Compound	Space group	Theory	Result	observed
CoSn₄Bi	C2/c, No. 15	r²SCAN	energy above hull 197 meV/atom; cohesive energy 3.15 eV/atom; states at Fermi level 0.55 per eV per atom; unenhanced Sommerfeld coefficient 7.80 mJ/(mol K²); density 7.85 g/cm³; formation energy with spin-orbit coupling 0.201 eV/atom	-
Ta₃C₂	P3̄m1, No. 164	r²SCAN	energy above hull 99 meV/atom; cohesive energy 8.43 eV/atom; states at Fermi level 0.48 per eV per atom; unenhanced Sommerfeld coefficient 5.60 mJ/(mol K²); density 14.7 g/cm³; formation energy with spin-orbit coupling -0.616 eV/atom	-
Ti₂PdC	R3̄m, No. 166	r²SCAN	energy above hull 40 meV/atom; cohesive energy 6.04 eV/atom; states at Fermi level 0.67 per eV per atom; unenhanced Sommerfeld coefficient 6.32 mJ/(mol K²); density 6.78 g/cm³	-
Sr₆Bi₂AsS	P2₁/c, No. 14	r2SCAN+rVV10	energy above hull 102 meV/atom; cohesive energy 3.64 eV/atom; states at Fermi level 0.28 per eV per atom; unenhanced Sommerfeld coefficient 6.6 mJ/(mol K²); density 4.78 g/cm³; formation energy with spin-orbit coupling -1.336 eV/atom	-
Sr3YTe4	Cmmm	r2SCAN+rVV10	energy above hull 39 meV/atom; cohesive energy 4.41 eV/atom; states at Fermi level 0.30 per eV per atom; unenhanced Sommerfeld coefficient 5.60 mJ/(mol K²); density 5.21 g/cm³; formation energy with spin-orbit coupling -1.877 eV/atom	-
Rh₅Sn	C2/m, No. 12	r²SCAN	energy above hull 54 meV/atom; cohesive energy 5.22 eV/atom; states at Fermi level 1.25 per eV per atom; unenhanced Sommerfeld coefficient 17.64 mJ/(mol K²); density 11.96 g/cm³; formation energy with spin-orbit coupling -0.137 eV/atom	-
HoGa₃	P6₃/mmc, No. 194	r²SCAN	energy above hull 11 meV/atom; states at Fermi level 0.27 per eV per atom; unenhanced Sommerfeld coefficient 2.56 mJ/(mol K²); density 8.32 g/cm³	HoGa3 (δ, β-PuAl3 type, P63/mmc): density = 8.26 g/cm³ (X-ray diffraction)
Cr₂MnSi₆	C222, No. 21	r²SCAN	energy above hull 69 meV/atom; cohesive energy 4.43 eV/atom; states at Fermi level 0.27 per eV per atom; unenhanced Sommerfeld coefficient 5.67 mJ/(mol K²); density 5.21 g/cm³	-
La₂B₃C₂	P2/m, No. 10	r²SCAN	energy above hull 35 meV/atom; cohesive energy 6.44 eV/atom; states at Fermi level 0.37 per eV per atom; unenhanced Sommerfeld coefficient 6.09 mJ/(mol K²); density 5.32 g/cm³	-
La₂PSe	Pmmn, No. 59	r2SCAN+rVV10	energy above hull 6 meV/atom; cohesive energy 5.80 eV/atom; states at Fermi level 0.34 per eV per atom; unenhanced Sommerfeld coefficient 3.16 mJ/(mol K²); density 5.78 g/cm³	-
La₂Ni₃ZnSb₄	P4̄m2, No. 115	r²SCAN	energy above hull 82 meV/atom; cohesive energy 4.03 eV/atom; states at Fermi level 0.38 per eV per atom; unenhanced Sommerfeld coefficient 9.0 mJ/(mol K²); density 7.97 g/cm³; formation energy with spin-orbit coupling -0.682 eV/atom	-
VW₆Mo	Cmmm, No. 65	r²SCAN	energy above hull 6 meV/atom; cohesive energy 7.32 eV/atom; states at Fermi level 0.40 per eV per atom; unenhanced Sommerfeld coefficient 7.52 mJ/(mol K²); density 16.69 g/cm³; formation energy with spin-orbit coupling -0.047 eV/atom	-
Ba3Sr2LaTe6	C2/m	r2SCAN+rVV10	energy above hull 20 meV/atom; cohesive energy 4.51 eV/atom; states at Fermi level 0.24 per eV per atom; unenhanced Sommerfeld coefficient 6.8 mJ/(mol K²); density 5.29 g/cm³; formation energy with spin-orbit coupling -2.017 eV/atom	-
Y3Pd2Ga4	C2/m	r²SCAN	energy above hull 89 meV/atom; cohesive energy 4.34 eV/atom; states at Fermi level 0.49 per eV per atom; unenhanced Sommerfeld coefficient 10.35 mJ/(mol K²); density 6.87 g/cm³	-
SrPt2GeSi	P4/nmm	r²SCAN	energy above hull 20 meV/atom; cohesive energy 5.25 eV/atom; states at Fermi level 0.41 per eV per atom; unenhanced Sommerfeld coefficient 4.80 mJ/(mol K²); density 10.1 g/cm³; formation energy with spin-orbit coupling -0.894 eV/atom	-
TaCr2	Fd-3m	r²SCAN	energy above hull 60 meV/atom; cohesive energy 4.92 eV/atom; states at Fermi level 0.82 per eV per atom; unenhanced Sommerfeld coefficient 5.79 mJ/(mol K²); density 11.56 g/cm³; formation energy with spin-orbit coupling 0.052 eV/atom	formation enthalpy = -27 kJ/mol (at 298 K, from earlier thermochemical measurements); TaCr2 (C14, P63/mmc): density = 11.2 g/cm³